First-principles data

We ran HSE06 on tetragonal HfBaSe2S (P4/mmm) and found that its calculated VBM–CBM gap is 1.03 eV.
In the lab, Rb2PdC2 (P-3m1) shows an optical gap of 2.77 eV (at the absorption edge's inflection point, at an unstated temperature, by diffuse reflectance, on a powder). We ran GW (G0W0 from HSE06) on Rb2PdC2 (P-3m1) (on the lattice of K2PdC2) and found that its calculated VBM–CBM gap is 3.01 eV.
When rutile-type PdF2 (P4_2/mnm) is calculated with HSE06, the calculated VBM–CBM gap is 3.23 eV.
When Ba2SeS (I41/amd) is calculated with r²SCAN+rVV10, the calculated VBM–CBM gap is 2.37 eV.
We ran r²SCAN0 on zincblende MgS and found that its calculated VBM–CBM gap is 5.64 eV.
We ran HSEsol on triclinic C8H6N2O2Te4 (P-1) ((010) biaxial strain, ε = -1.5%) and found that its calculated VBM–CBM gap is 0.00 eV.
We ran HSE06 on rhombohedral Sn3Pt2 (R-3c) and found that its calculated VBM–CBM gap is 0.00 eV.
We ran HSE06 on cubic Al2NiRu (Fm-3m) and found that its calculated VBM–CBM gap is 0.00 eV.
When Cd2Sb2O7 (Fd-3m) is calculated with evGW0, the calculated VBM–CBM gap is 3.03 eV.
When monoclinic PmLaK2Te4 (P2/m) is calculated with r²SCAN+rVV10 (remark: 4f levels left out), the calculated VBM–CBM gap is 1.69 eV.
When TiPdGe (P-62m) (+3.6% biaxial strain in the (0001) plane) is calculated with rev-vdW-DF2, the calculated VBM–CBM gap is 0.00 eV.
We ran WC on rhombohedral ordered Sn0.125Si0.875 (R3m) and found that its calculated VBM–CBM gap is 0.00 eV.